As measured, SmAlO3 (Pnma) has a shear modulus of 123 GPa (perovskite, isotropic aggregate value), a density of 7.18 g/cm³ (perovskite) and a bulk modulus of 198 GPa (orthorhombic perovskite, Brillouin scattering). orthorhombic SmAlO3 was studied in r²SCAN, where its shear modulus of elasticity equals 125 GPa, its modulus of elasticity equals 309 GPa, its negative ratio of transverse to axial strain equals 0.24, its crystallographic density Dx equals 7.17 g/cm³, its B equals 197 GPa and its A^U equals 0.19.